Calculated properties

Within isotropic Eliashberg theory in PBEsol, L12 Ag3Mg (Pm-3m) is found to have an isotropic Eliashberg Tc of 0.0 K.

LiCrO2 (Fd-3m) was studied in r²SCAN+U, where its ρ_calc equals 4.34 g cm⁻³.

Within a learned potential, harmonic, on a structure that the potential relaxed and DFT didn't, CaGe3Mg4 (P4/mmm) (element: Ca) is found to have a MLIP-predicted lowest ω_opt(Γ) (< 0 if imaginary) of 42 cm-1, a maximum phonon frequency at Γ from a machine-learned interatomic potential (no NAC) of 306 cm-1, a phonon ω_min over cell-doubling q (ML potential, < 0 if imaginary) of 20 cm-1, a frequency of the most unstable phonon mode with a machine-learned interatomic potential (negative, or 0 if all modes are stable) of 0 cm-1, an upper limit of the phonon spectrum predicted by an ML potential of 322 cm-1 and an average vibrational frequency calculated with a machine-learned force field of 180 cm-1.

Interstitial H in Cs2Pt3S4 (Fmmm) was studied in the study of a defect (r²SCAN+rVV10, against HSE06's band edges), where its mid-gap defect formation energy in the most favourable chemical-potential limit equals 2.01 eV and its defect formation energy of interstitial hydrogen in the +1 charge state for EF at the top of the valence band equals 0.71 eV.

Within r2SCAN, Cl2CsI (R-3m) is found to have a computed band-gap energy of 2.6 eV.

Within r²SCAN+rVV10, CuInAs2S6 (P31c) is found to have a ρ_calc of 3.89 g cm⁻³, an energy relative to competing phases of 99 meV atom⁻¹ and a cohesion energy of 3.39 eV per atom.

Within r2SCAN, Pb7Rh3 (Im-3m) is found to have a volume of 24 Å³/atom.

CMoV (P3m1) was studied in r2SCAN, where its ⟨ρλ⟩ (orientational average) equals 9.439 10⁻¹⁶ Ω m², its basal-plane resistivity scaling figure of merit (ρ0λ) equals 10.36 10⁻¹⁶ Ω m², its bulk resistivity × MFP, c direction equals 8.010 10⁻¹⁶ Ω m², its ν_VRH equals 0.254, its speed of sound (longitudinal, polycrystalline) equals 7.818 km s⁻¹ and its speed of sound (shear waves, polycrystal) equals 4.487 km s⁻¹.

AuCsTe (Pmma) was studied in r²SCAN+rVV10, where its ρ_calc equals 6.51 g cm⁻³, its energy relative to competing phases equals -57 meV atom⁻¹ and its cohesion energy equals 3.16 eV per atom.

tetragonal PbTiO3 (P4mm) was studied in HSE03, where its computed direct gap Eg,dir equals 3.279 eV.

MgN2 (I4/mmm) was studied in r2SCAN, where its E_form equals 0.2 eV per atom.

Within r²SCAN+rVV10, Cl2HK (Pnnm) is found to have a computed lowest direct bandgap of 6.22 eV.

Within r²SCAN+rVV10, BeF2 (I-43m) (remark: without LO-TO splitting) is found to have a maximum zone-center phonon frequency (no LO-TO splitting) of 921 cm-1.

Within r2SCAN, alpha-MnO2 is found to have a ρ_calc of 4.32 g cm⁻³, an energy relative to competing phases of 13 meV atom⁻¹ and a cohesion energy of 4.96 eV per atom. In experiments on MnO2 (I4/m), the density is 4.21 g/cm³ (α). In experiments on MnO2 (phase not stated), the cohesive energy is 1299.1 kJ/mol (298 K).

Ba2BiO6Y (R-3) was studied in r2SCAN, where its net magnetic moment μ equals 0.0 μ_B/atom.

Ca2CuFeO4 (Imma) was studied in r²SCAN+rVV10, where its volume equals 14 Å³/atom.

Within TASK, zinc blende SZn is found to have a computed direct gap Eg,dir of 3.892 eV. In the lab, it shows a band gap of 3.8 eV (zincblende, direct).

Tl2PbHfS4 (C2/c) was studied in r²SCAN+rVV10, where its electron DOS mass equals 0.32 mₑ, its electron effective mass in the lightest direction equals 0.24 mₑ, its electron effective mass in the heaviest direction equals 0.43 mₑ, its splitting between the lowest and next conduction bands at the conduction band minimum equals 0.98 eV, its hole DOS mass equals 0.42 mₑ and its hole effective mass in the lightest direction equals 0.25 mₑ.

Ga2PSb (I-42d) was studied in PBEsol, where its ρ_calc equals 5.077 g cm⁻³, its average distance from each atom to its closest neighbor equals 2.438 angstrom, its a-axis lattice constant equals 5.778 angstrom, its unit-cell parameter c equals 11.45 angstrom and its average distance from Sb to its 4 nearest neighbors equals 2.627 angstrom.

Within r²SCAN+rVV10, MoTaTe4 (P-62m) is found to have an E_form of -0.3 eV per atom.

ThNi2H2 (P6/mmm) was studied in r²SCAN+rVV10, where its ρ_calc equals 10.44 g cm⁻³, its energy relative to competing phases equals 75 meV atom⁻¹, its cohesion energy equals 4.58 eV per atom and its DOS at the Fermi level equals 0.46 per eV per atom.

Within PBEsol, MoW2 (I4/mmm) (remark: without LO-TO splitting) is found to have a maximum zone-center phonon frequency (no LO-TO splitting) of 249 cm-1.

AlCuTi (Cmcm) (spin polarisation off) was studied in PBE, where its modulus of rigidity (G) equals 81 GPa and its Young's modulus equals 200 GPa.

Within PBEsol, CdMg2N2 (P-3m1) is found to have a ρ_calc of 4.981 g cm⁻³, an average distance from each atom to its closest neighbor of 2.180 angstrom, an a-axis lattice constant of 3.522 angstrom, a unit-cell parameter c of 5.867 angstrom and an average Cd-site bond length (6 nearest neighbors) of 2.571 angstrom.

Within PBEsol, Ir3Pt (Pm-3m) is found to have a B0 of 362 GPa.

AlF4Li (P21/c) was studied in r²SCAN+rVV10, where its ρ_calc equals 3.19 g cm⁻³, its energy relative to competing phases equals 6 meV atom⁻¹ and its cohesion energy equals 5.16 eV per atom.

CsTlSeS2 (Cc) was studied in r²SCAN+rVV10, where its pressure dependence of the mean index of refraction d⟨n⟩/dP equals 88.27 10⁻³ per GPa, its highest photoelastic stress coefficient equals 100.75 per TPa, its maximum acousto-optic figure of merit M2 for longitudinal waves equals 470.8 10⁻¹⁵ s³/kg and its Brillouin figure (n⁷p²/ρv)_max equals 3816.9 10⁻⁹ m² s/kg.

Within r2SCAN, BiF3 (Pm-3m) is found to have a net magnetic moment μ of 0.0 μ_B/atom.

rutile-type O2Si (uniaxially strained by -3.6% along [110]) was studied in PBEsol (remark: without LO-TO splitting), where its maximum zone-center phonon frequency (no LO-TO splitting) equals 981 cm-1. Measurements on unstrained O2Si (rutile (stishovite), P42/mnm) find a highest zone-centre phonon of 967 cm⁻¹ (Raman scattering).

AsBe2K2P (P-6m2) was studied in PBE+D3(BJ), where its computed direct gap Eg,dir equals 1.104 eV.

Cr2Si2Y (I4/mmm) was studied in PBE, where its net magnetic moment μ equals 0.0 μ_B/atom.

Within r2SCAN, FLuS (P213) is found to have a volume of 18 Å³/atom. In the lab, FLuS (R-3m) shows a volume of 18.72 Å³/atom (diffraction).